DFT results

When rutile GeO2 [P42/mnm] is calculated with r²SCAN, the effective hole mass mh* along the direction of largest mass is 1.885 m_e and the splitting between the top two valence bands at the VBM is 0.82 eV.
We ran r²SCAN on BaFeO2F [P4/mmm] (remark: or more) and found that its effective hole mass mh* along the direction of largest mass is 50 m_e.
When LiAsClF₅ [P1, No. 1] is calculated with r2SCAN+rVV10, the effective hole mass mh* along the direction of largest mass is 47.26 m_e, the splitting between the top two valence bands at the VBM is 0.13 eV, the closest approach in energy of the next band to the lowest conduction band in the vicinity of the CBM is 3.91 eV and the smallest energy separation to the next band among states near the valence band maximum is 0.01 eV.
We ran r²SCAN on BaAg₂GeS₄ [I4̄2m, No. 121] and found that its effective hole mass mh* along the direction of largest mass is 0.90 m_e, its splitting between the top two valence bands at the VBM is 1.49 eV, its closest approach in energy of the next band to the lowest conduction band in the vicinity of the CBM is 1.94 eV, its smallest energy separation to the next band among states near the valence band maximum is 1.32 eV, its splitting between the spin-up and spin-down conduction band minima is 0.00 eV and its magnitude of the exchange splitting of the valence band edge is 0.00 eV.
When CaIr2P2 [P3221] is calculated with r2SCAN+rVV10, the effective hole mass mh* along the direction of largest mass is 1.20 m_e, the splitting between the top two valence bands at the VBM is 0.44 eV, the closest approach in energy of the next band to the lowest conduction band in the vicinity of the CBM is 0.15 eV, the smallest energy separation to the next band among states near the valence band maximum is 0.20 eV, the average effective mass of the heavier carrier is 1.05 m_e and the contrast between electron and hole directions is 1.4.
We ran r2SCAN+rVV10 on InSb₂S₄Cl [C2/m, No. 12] and found that its effective hole mass mh* along the direction of largest mass is 4.56 m_e, its splitting between the top two valence bands at the VBM is 0.28 eV, its closest approach in energy of the next band to the lowest conduction band in the vicinity of the CBM is 0.03 eV, its smallest energy separation to the next band among states near the valence band maximum is 0.07 eV, its minimum in-plane me* is 0.19 m_e and its in-plane electron mass anisotropy m*_max/m*_min is 6.4.
When TlIn₃I₄ [Pmm2, No. 25] is calculated with r2SCAN+rVV10, the effective hole mass mh* along the direction of largest mass is 1.53 m_e, the splitting between the top two valence bands at the VBM is 0.33 eV, the closest approach in energy of the next band to the lowest conduction band in the vicinity of the CBM is 0.54 eV and the smallest energy separation to the next band among states near the valence band maximum is 0.29 eV.
We ran r2SCAN+rVV10 on KGeP [P6₃mc, No. 186] and found that its effective hole mass mh* along the direction of largest mass is 2.24 m_e, its splitting between the top two valence bands at the VBM is 1.08 eV, its closest approach in energy of the next band to the lowest conduction band in the vicinity of the CBM is 0.23 eV, its smallest energy separation to the next band among states near the valence band maximum is 0.98 eV, its average effective mass of the heavier carrier is 0.43 m_e and its contrast between electron and hole directions is 30.4.
We ran r²SCAN on barium zincate [P3₁21, No. 152] and found that its effective hole mass mh* along the direction of largest mass is 4.40 m_e, its splitting between the top two valence bands at the VBM is 0.08 eV, its closest approach in energy of the next band to the lowest conduction band in the vicinity of the CBM is 1.45 eV and its smallest energy separation to the next band among states near the valence band maximum is 0.00 eV.
When ZIS [P6₃mc, No. 186] is calculated with a calculation of effective masses (r2SCAN on HSE06+D3's structure, without spin-orbit coupling) (remark: or more), the effective hole mass mh* along the direction of largest mass is 50 m_e.
When monoclinic NaSbS2 [C2/c] is calculated with r2SCAN+rVV10, the effective hole mass mh* along the direction of largest mass is 0.84 m_e, the splitting between the top two valence bands at the VBM is 0.90 eV, the closest approach in energy of the next band to the lowest conduction band in the vicinity of the CBM is 0.00 eV, the smallest energy separation to the next band among states near the valence band maximum is 0.82 eV and the maximum electron or hole effective mass over all directions is 4.51 m_e.
When lutetium bromide [R3̄, No. 148] is calculated with r²SCAN, the effective hole mass mh* along the direction of largest mass is 3.51 m_e, the hole DOS mass is 2.20 m_e, the splitting between the top two valence bands at the VBM is 0.14 eV and the smallest energy separation to the next band among states near the valence band maximum is 0.05 eV.
When chromium antimony trisulfide [Pnma, No. 62] is calculated with r²SCAN, the effective hole mass mh* along the direction of largest mass is 1.52 m_e, the splitting between the top two valence bands at the VBM is 0.11 eV, the closest approach in energy of the next band to the lowest conduction band in the vicinity of the CBM is 0.00 eV, the smallest energy separation to the next band among states near the valence band maximum is 0.07 eV, the splitting between the spin-up and spin-down conduction band minima is 0.11 eV and the magnitude of the exchange splitting of the valence band edge is 0.41 eV.
We ran r2SCAN+rVV10 on yttrium lithium fluoride [I4₁/a, No. 88] and found that its effective hole mass mh* along the direction of largest mass is 14.02 m_e, its splitting between the top two valence bands at the VBM is 0.00 eV, its closest approach in energy of the next band to the lowest conduction band in the vicinity of the CBM is 0.02 eV, its smallest energy separation to the next band among states near the valence band maximum is 0.00 eV, its splitting between the spin-up and spin-down conduction band minima is 0.00 eV and its magnitude of the exchange splitting of the valence band edge is 0.00 eV.
When CuTe₂I [P2₁/c, No. 14] is calculated with r2SCAN+rVV10, the effective hole mass mh* along the direction of largest mass is 2.13 m_e, the splitting between the top two valence bands at the VBM is 0.25 eV, the closest approach in energy of the next band to the lowest conduction band in the vicinity of the CBM is 0.00 eV, the smallest energy separation to the next band among states near the valence band maximum is 0.00 eV, the hole effective mass along the lightest in-plane direction is 1.09 m_e and the in-plane m*h,max/m*h,min is 1.8.
When AlSbSe₃ [Cmc2₁, No. 36] is calculated with r2SCAN+rVV10, the effective hole mass mh* along the direction of largest mass is 6.49 m_e, the splitting between the top two valence bands at the VBM is 0.34 eV, the closest approach in energy of the next band to the lowest conduction band in the vicinity of the CBM is 0.19 eV, the smallest energy separation to the next band among states near the valence band maximum is 0.18 eV, the splitting between the spin-up and spin-down conduction band minima is 0.00 eV and the magnitude of the exchange splitting of the valence band edge is 0.00 eV.
We ran r2SCAN+rVV10 on Zr2Ni2InSb [P-4m2] and found that its effective hole mass mh* along the direction of largest mass is 0.33 m_e, its hole DOS mass is 0.23 m_e, its splitting between the top two valence bands at the VBM is 1.00 eV, its smallest energy separation to the next band among states near the valence band maximum is 0.90 eV, its contrast between electron and hole directions is 15.7 and its average effective mass of the heavier carrier is 0.80 m_e.
We ran r2SCAN+rVV10 on cadmium thiogallate (CdGa₂S₄) and found that its effective hole mass mh* along the direction of largest mass is 1.38 m_e, its splitting between the top two valence bands at the VBM is 0.00 eV, its closest approach in energy of the next band to the lowest conduction band in the vicinity of the CBM is 1.05 eV and its smallest energy separation to the next band among states near the valence band maximum is 0.00 eV. Experiment gives it a hole mass of 0.59 m_e (single crystal, 10 K, analysis of measured exciton spectra).
When Ba3LaP3 [R3c] is calculated with r2SCAN+rVV10, the effective hole mass mh* along the direction of largest mass is 0.60 m_e, the splitting between the top two valence bands at the VBM is 0.00 eV, the closest approach in energy of the next band to the lowest conduction band in the vicinity of the CBM is 0.00 eV, the smallest energy separation to the next band among states near the valence band maximum is 0.00 eV and the complexity factor Nv*K* for holes is 2.0.
When TlFeSe₂ [C2/m, No. 12] is calculated with r2SCAN+rVV10, the effective hole mass mh* along the direction of largest mass is 2.65 m_e, the splitting between the top two valence bands at the VBM is 0.39 eV, the closest approach in energy of the next band to the lowest conduction band in the vicinity of the CBM is 0.00 eV and the smallest energy separation to the next band among states near the valence band maximum is 0.14 eV.
When antimony(III) telluride [P3̄m1, No. 164] is calculated with r²SCAN, the effective hole mass mh* along the direction of largest mass is 0.20 m_e, the splitting between the top two valence bands at the VBM is 1.33 eV, the closest approach in energy of the next band to the lowest conduction band in the vicinity of the CBM is 0.11 eV, the smallest energy separation to the next band among states near the valence band maximum is 1.13 eV and the electron Fermi surface complexity factor (r2SCAN) is 7.1. Experimentally, Sb2Te3 (trigonal, R-3m) has a hole mass of 0.34 m_e (density-of-states).
When Tl2Ga2Sb2O7 [P-3m1] is calculated with r²SCAN, the effective hole mass mh* along the direction of largest mass is 6.56 m_e, the splitting between the top two valence bands at the VBM is 0.39 eV, the minimum vertical separation between the two lowest conduction bands near the CBM is 0.92 eV and the smallest energy separation to the next band among states near the valence band maximum is 0.00 eV.
When NbSe2I2 [C2/m] is calculated with r2SCAN+rVV10, the effective hole mass mh* along the direction of largest mass is 6.84 m_e, the splitting between the top two valence bands at the VBM is 0.74 eV, the closest approach in energy of the next band to the lowest conduction band in the vicinity of the CBM is 0.49 eV, the smallest energy separation to the next band among states near the valence band maximum is 0.53 eV, the splitting between the spin-up and spin-down conduction band minima is 0.00 eV and the magnitude of the exchange splitting of the valence band edge is 0.00 eV.
When Pb₂Cd(BO₃)₂ [P3̄, No. 147] is calculated with r²SCAN, the effective hole mass mh* along the direction of largest mass is 3.61 m_e, the splitting between the top two valence bands at the VBM is 0.46 eV, the closest approach in energy of the next band to the lowest conduction band in the vicinity of the CBM is 0.69 eV, the smallest energy separation to the next band among states near the valence band maximum is 0.09 eV, the splitting between the spin-up and spin-down conduction band minima is 0.00 eV and the magnitude of the exchange splitting of the valence band edge is 0.00 eV.